Compound & Space group & Case & Functional & Result & expt. \\
\hline
CoRh6Pt2 & C2/m & - & r2SCAN with spin–orbit coupling & orbital moments (spins along b, Co) 0.074 μB & - \\
C$_{17}$H$_{19}$MnO$_{2}$ & P$\bar{1}$ & - & r2SCAN+rVV10 & formation energy -0.13 eV/atom & - \\
Cu1 Ir5 Sc6 & Immm & - & r2SCAN & interband ε2 (0.5 eV) 80; interband ε2 (0.75 eV) 73; interband ε2 (1 eV) 58; interband ε2 (1.25 eV) 41; interband ε2 (1.5 eV) 24; interband ε2 (2 eV) 12 & - \\
Fe1 Li1 O8 W2 & C2/c & - & r2SCAN+U & bulk over shear modulus 1.90; longitudinal sound speed 5.34 km/s; transverse sound speed 2.97 km/s; mean sound speed 3.31 km/s; Debye temperature 445 K; minimum lattice thermal conductivity 1.3 W/(m K) & - \\
Au1 Se4 Y5 & I4/m & - & r2SCAN & permittivity at 633 nm (ε1) -1.5; permittivity at 633 nm (ε2) 8.8 & - \\
Y3ScTe4 & Cmmm & - & r2SCAN+rVV10 & states at Fermi level with spin-orbit coupling 0.66 per eV per atom & - \\
Ga2 Ge1 N4 Zn1 & I$\bar{4}$2m & ε$_{biax}$ = +4.5% in the (001) plane & HSE03 & calculated smallest direct gap 2.323 eV & unstrained Ga2 Ge1 N4 Zn1 (alloy, P63mc): band gap 3.02 eV \\
Co1 Mo1 Nb1 & Fddd & - & r2SCAN & electrons per atom (filled shells, Nb 4d) 4.3; band centre from the Fermi level (filled shells, Nb 4d) -2.39 eV; electrons per atom (filled shells, Mo 4d) 5.2; band centre from the Fermi level (filled shells, Mo 4d) -2.41 eV; electrons per atom (filled shells, Co 3d) 7.8; band centre from the Fermi level (filled shells, Co 3d) -2.31 eV & - \\
NiSi2 & Fm-3m & -0.75% biaxial strain in the (110) plane & PBEsol & lowest optical phonon at the zone centre (negative if imaginary) 308.6 cm⁻¹; electron-phonon coupling constant λ 0.267; electrons' mean free path at 300 K 13.60 nm & - \\
Ba3 Cu2 Mg2 P4 & P$\bar{3}$m1 & at a temperature of 600 K & r2SCAN & frequency below which heat is carried (50%) 64 cm-1; frequency below which heat is carried (90%) 206 cm-1 & - \\
ErCrTeO6 & P-31c & - & r2SCAN+U & Curie Weiss temperature without 4f moments -32 K & - \\
Cd1 O2 Zn1 & Pmn2$_{1}$ & - & r2SCAN & electronic permittivity 6.35; ionic permittivity 5.30; refractive index 2.52; birefringence 0.094; reflectance below the gap 0.187; electronic polarisability 8.44 Å³ per formula unit & - \\
Al3 As1 Ga4 P6 & R3m & - & r2SCAN0 & calculated band gap 2.68 eV & - \\
Ag1 La2 Sb4 & P$\bar{4}$m2 & - & r2SCAN+rVV10 & wavelength (dip in reflectance) 570 nm; reflectance (dip in reflectance) 35 % & - \\
C$_{12}$H$_{10}$Br$_{4}$Hg$_{2}$N$_{4}$ & P$\bar{1}$ & n-type conduction & HSE06 with spin–orbit coupling & highest power factor over relaxation time (300 K) 6.7 ×10¹⁰ W/(m K² s); highest power factor over relaxation time (600 K) 7.0 ×10¹⁰ W/(m K² s); highest power factor over relaxation time (900 K) 5.8 ×10¹⁰ W/(m K² s) & - \\
AlAs$_{1-x}$Sb$_{x}$ (x = 0.3125)–In$_{0.25}$Al$_{0.25}$Ga$_{0.5}$As$_{0.6875}$Sb$_{0.3125}$ heterointerface on a (001) InP substrate & - & - & HSE06 with spin–orbit coupling & electron barrier from the first layer into the second -0.302 eV; hole barrier from the first layer into the second -0.339 eV; calculated first layer's gap 1.523 eV; calculated second layer's gap 0.882 eV & - \\